* MgCu4In (F-43m): r²SCAN with the coupling to phonons Sommerfeld constant γ from r2SCAN 8.45 mJ/(mol K²)
* CsCl-type CdO: r2SCAN meta-GGA volume per atom 12.1 A^3/atom; vs measured: CdO (Fm-3m): volume = 12.94 Å³/atom (diffraction)
* wurtzite BeTe (P63mc): evGW0 calculated energy gap 3.53 eV; vs measured: BeTe (zinc blende, F-43m): band gap = 2.8 eV (300 K, indirect, optical reflection)
* wurtz-stannite Ag2CdSiS4: r²SCAN+U, scaled to measurement r²SCAN+U emission energy Eem of Mn²⁺ 2.28 eV
* FeSn(BO3)2 (P-1): r²SCAN+U site-averaged Fe spin moment (incl. induced contributions) 4 μB
* Mg2ScNbO6 (R3), at 600 K: r2SCAN meta-GGA cubic force at classical thermal amplitudes (% of harmonic) 21, percentage contribution of four-phonon processes to the scattering of heat-carrying phonons 7, 100 × κC/(κP + κC) 17
* antiperovskite Mn3IrN: r2SCAN meta-GGA partial DOS of Mn 3d states at EF per eV and Mn atom 0.30, partial DOS of Ir 5d states at EF per eV and Ir atom 0.34, partial DOS of N 2p states at EF per eV and N atom 0.073
* NbMoGaC (P-3m1): r²SCAN with the coupling to phonons linear specific heat coefficient γel (r2SCAN, incl. any SOC correction) 8.01 mJ/(mol K²)